We ran HSE06 on CaCuAu3 [I4mm, tetragonal] and found that its calculated E_gap is 0.00 eV. We ran r2SCAN on Mn3Al [Fm-3m, cubic] and found that its calculated E_gap is 0.00 eV. We ran HSE06 on AuPCl4 [P21/c, monoclinic] and found that its calculated E_gap is 2.99 eV. We ran HSE12s+SOC on BaAs3 [C2/m] (+1.6% biaxial strain in the (001) plane) (remark: doubtful) and found that its calculated E_gap is 0.22 eV. We ran DD-RSH-CAM with spin-orbit coupling on NbO2F [R3m, rhombohedral] and found that its calculated E_gap is 5.32 eV. As measured, NbO2F (alloy, Pm-3m) has a band gap of 3.2 eV. We ran r2SCAN on Cr2N [P2/c, monoclinic] and found that its calculated E_gap is 0.00 eV. Experiment gives Cr2N (P-31m) a band gap of 0 eV (metallic, no gap). We ran HSE06 on MoCr2Al [Fm-3m, cubic] (remark: doubtful) and found that its calculated E_gap is 0.00 eV. When BiSbSe4 [C2/m, monoclinic] is calculated with r2SCAN+rVV10, the calculated E_gap is 0.81 eV. We ran r2SCAN on Ti4GaSnN2 [P-6m2, hexagonal] and found that its calculated E_gap is 0.00 eV. When Sr2Mg12Mn4Rh9Pd8 [P-3m1, trigonal] is calculated with r2SCAN+rVV10, the calculated E_gap is 0.00 eV. When Cs2LiAlCl6 [Fm-3m, cubic] is calculated with PBE0-1/3, the calculated E_gap is 6.80 eV. We ran HSE06 on Sr3Ti2SnO9 [P-3m1] (-3.6% uniaxial strain along [11-20], other dimensions held) and found that its calculated E_gap is 4.20 eV. When YAgOSe [P4/nmm, tetragonal] (using the LaAgOSe cell parameters) is calculated with rMS-RPBEl, the calculated E_gap is 1.04 eV. When the BaPtGa3(100) surface [I4mm, tetragonal] (slab thickness = 8.9 Å) is calculated with HSE06, the calculated E_gap is 0.00 eV. We ran GW (G₀W₀@r2SCAN) on alpha-Zn3P2 [P42/nmc, tetragonal] (-2% isotropic strain within the (001) plane) and found that its calculated E_gap is 0.86 eV. When unstrained Zn3P2 (P42/nmc) is measured, the band gap is 1.5 eV. We ran HSE06 on Ti6PdPt [Pm-3] (+2.25% biaxial strain in the (110) plane) and found that its calculated E_gap is 0.00 eV.